formula, space group, system, method, result, experiment
Ni₂ZrSi₂, I4/mmm, -, PBEsol, elastic tensor component C33 293.7 GPa; elastic tensor component C44 103.7 GPa; νH 0.295; longitudinal sound velocity vl (polycrystalline) 6.798 km s⁻¹; aggregate shear-wave velocity VS 3.668 km s⁻¹; ΘD (elastic) 512.9 K, -
Zn2STe, R3m, -, PBEsol, elastic tensor component C33 116.1 GPa; elastic tensor component C44 23.36 GPa; νH 0.304; longitudinal sound velocity vl (polycrystalline) 4.351 km s⁻¹; aggregate shear-wave velocity VS 2.310 km s⁻¹; ΘD (elastic) 268.6 K, -
O3-NaRhO2, R-3m, -, PBEsol, elastic tensor component C33 163.1 GPa; elastic tensor component C44 57.85 GPa; νH 0.271; longitudinal sound velocity vl (polycrystalline) 6.057 km s⁻¹; aggregate shear-wave velocity VS 3.397 km s⁻¹; ΘD (elastic) 509.7 K, -
CuAuSn, I4/mmm, -, PBEsol, elastic tensor component C33 179.0 GPa; elastic tensor component C44 35.59 GPa; νH 0.358; longitudinal sound velocity vl (polycrystalline) 3.618 km s⁻¹; aggregate shear-wave velocity VS 1.701 km s⁻¹; ΘD (elastic) 218.5 K, -
HfTa₂CN₂, P3m1, -, PBEsol, "elastic tensor component C33 478.0 GPa; elastic tensor component C44 234.1 GPa; Drude ħω_p (rms average over x, y and z) 8.115 eV; bare in-plane plasma frequency ωp,ab 8.246 eV; c-axis Drude plasma frequency 7.848 eV; mean ρ0 × λ over crystal directions 6.786 10⁻¹⁶ Ω m²", -
Mo2TaWN2, P4mm, -, PBEsol, elastic tensor component C33 535.0 GPa; elastic tensor component C44 142.9 GPa; νH 0.287; longitudinal sound velocity vl (polycrystalline) 6.433 km s⁻¹; aggregate shear-wave velocity VS 3.513 km s⁻¹; ΘD (elastic) 510.4 K, -
alpha-MgH2, P42/mnm, -, PBEsol, elastic tensor component C33 131.6 GPa; elastic tensor component C44 36.44 GPa; νH 0.239; longitudinal sound velocity vl (polycrystalline) 8.091 km s⁻¹; aggregate shear-wave velocity VS 4.740 km s⁻¹; ΘD (elastic) 725.5 K, -
Rb2O6IBr, R3m, -, LDA, elastic tensor component C33 51.48 GPa; elastic tensor component C44 24.12 GPa; maximum zone-centre vibrational frequency of the computational cell 783.9 1/cm; ΔE_mix vs. R3m RbO₃Br and R3m RbO₃I 12.65 meV per atom; νH 0.234; longitudinal sound velocity vl (polycrystalline) 3.672 km s⁻¹, -
hexagonal NiSe, P63/mmc, -, PBEsol, "elastic tensor component C33 204.8 GPa; elastic tensor component C44 22.95 GPa; Drude ħω_p (rms average over x, y and z) 5.354 eV; bare in-plane plasma frequency ωp,ab 4.782 eV; c-axis Drude plasma frequency 6.345 eV; mean ρ0 × λ over crystal directions 8.418 10⁻¹⁶ Ω m²", -
RuZr3N4, I4/mmm, -, PBEsol, elastic tensor component C33 627.2 GPa; elastic tensor component C44 77.03 GPa; νH 0.318; longitudinal sound velocity vl (polycrystalline) 7.353 km s⁻¹; aggregate shear-wave velocity VS 3.799 km s⁻¹; ΘD (elastic) 563.9 K, -
Sc3GaN4, I4/mmm, -, PBEsol, elastic tensor component C33 374.1 GPa; elastic tensor component C44 160.1 GPa; νH 0.219; longitudinal sound velocity vl (polycrystalline) 9.004 km s⁻¹; aggregate shear-wave velocity VS 5.399 km s⁻¹; ΘD (elastic) 803.4 K, -
Sr₂NCl, R3̄m, -, PBEsol, elastic tensor component C33 92.99 GPa; elastic tensor component C44 30.11 GPa; νH 0.249; longitudinal sound velocity vl (polycrystalline) 4.799 km s⁻¹; aggregate shear-wave velocity VS 2.772 km s⁻¹; ΘD (elastic) 325.4 K, -
w-AlN, -, at 20 GPa, LDA, elastic tensor component C33 417.7 GPa; elastic tensor component C44 118.5 GPa; νH 0.314; longitudinal sound velocity vl (polycrystalline) 11.16 km s⁻¹; aggregate shear-wave velocity VS 5.815 km s⁻¹; ΘD (elastic) 916.1 K, "AlN (P63mc) at ambient pressure: Poisson's ratio = 0.24 (ceramic, substrate material), longitudinal speed of sound = 10570 m/s, transverse speed of sound = 6280 m/s (ceramic); AlN (hexagonal, P63mc) at ambient pressure: C33 = 395 GPa (single crystal, 298 K); AlN (wurtzite, P63mc) at ambient pressure: C44 = 124 GPa, Debye temperature = 950 K (0 K, calorimetric)"
VZr₂CN₂, P3m1, -, PBEsol, "elastic tensor component C33 452.3 GPa; elastic tensor component C44 195.4 GPa; Drude ħω_p (rms average over x, y and z) 4.368 eV; bare in-plane plasma frequency ωp,ab 4.478 eV; c-axis Drude plasma frequency 4.138 eV; mean ρ0 × λ over crystal directions 12.61 10⁻¹⁶ Ω m²", -
NaHF₂, R3̄m, at 2 GPa, PBEsol, elastic tensor component C33 119.2 GPa; elastic tensor component C44 2.24 GPa; νH 0.417, -
hcp Re, -, -, PBEsol, elastic tensor component C33 713.0 GPa; elastic tensor component C44 172.4 GPa; νH 0.298; longitudinal sound velocity vl (polycrystalline) 5.536 km s⁻¹; aggregate shear-wave velocity VS 2.969 km s⁻¹; ΘD (elastic) 404.2 K, "C33 = 717 GPa (hexagonal, single crystal, 293 K, ultrasonic), C44 = 161 GPa (single crystal), Poisson's ratio = 0.293, longitudinal speed of sound = 5.3 km/s (polycrystal), transverse speed of sound = 2930 m/s (hcp), Debye temperature = 430 K (hcp)"
Ca2BeN2, I4/mmm, -, PBEsol, elastic tensor component C33 228.5 GPa; elastic tensor component C44 18.50 GPa; νH 0.300; longitudinal sound velocity vl (polycrystalline) 7.379 km s⁻¹; aggregate shear-wave velocity VS 3.944 km s⁻¹; ΘD (elastic) 541.8 K, -
SnO2, I-42d, -, PBEsol, elastic tensor component C33 12.33 GPa; elastic tensor component C44 4.42 GPa; νH 0.317; longitudinal sound velocity vl (polycrystalline) 2.309 km s⁻¹; aggregate shear-wave velocity VS 1.194 km s⁻¹; ΘD (elastic) 142.3 K, "SnO2 (P42/mnm): Poisson's ratio = 0.29 (298 K), Debye temperature = 570 K; SnO2 (rutile, P42/mnm): longitudinal speed of sound = 7.062 km/s (298 K, Hill average from single-crystal constants, ultrasonic pulse), transverse speed of sound = 3.75 km/s (polycrystal)"
hexagonal LaCl₃, -, -, RPBE, elastic tensor component C33 55.44 GPa; elastic tensor component C44 18.51 GPa; νH 0.294; longitudinal sound velocity vl (polycrystalline) 3.642 km s⁻¹; aggregate shear-wave velocity VS 1.968 km s⁻¹; ΘD (elastic) 213.4 K, Debye temperature = 118.7 K (calorimetric)
MgZnSSe, P3m1, -1% biaxial strain in the (0001) plane, PBEsol, elastic tensor component C33 117.0 GPa; elastic tensor component C44 16.01 GPa; elastic strain energy 1.818 meV per atom; mean in-plane stress σ∥ (positive = tensile) -1.104 GPa; νH 0.349; longitudinal sound velocity vl (polycrystalline) 4.921 km s⁻¹, -
TiTaVAl₅, P4/mmm, -, PBEsol, elastic tensor component C33 228.8 GPa; elastic tensor component C44 104.4 GPa; νH 0.243, -
Zr₂NbCN₂, P3m1, -, PBEsol, "elastic tensor component C33 465.4 GPa; elastic tensor component C44 207.3 GPa; Drude ħω_p (rms average over x, y and z) 6.477 eV; bare in-plane plasma frequency ωp,ab 6.587 eV; c-axis Drude plasma frequency 6.251 eV; mean ρ0 × λ over crystal directions 9.464 10⁻¹⁶ Ω m²", -
CdZnSSe, P3m1, -, PBEsol, elastic tensor component C33 117.7 GPa; elastic tensor component C44 18.07 GPa; νH 0.344; longitudinal sound velocity vl (polycrystalline) 4.159 km s⁻¹; aggregate shear-wave velocity VS 2.030 km s⁻¹; ΘD (elastic) 237.1 K, -
TiRuGe, P4/nmm, -, PBEsol, "elastic tensor component C33 271.9 GPa; elastic tensor component C44 26.12 GPa; Drude ħω_p (rms average over x, y and z) 3.256 eV; bare in-plane plasma frequency ωp,ab 3.333 eV; c-axis Drude plasma frequency 3.096 eV; mean ρ0 × λ over crystal directions 20.55 10⁻¹⁶ Ω m²", -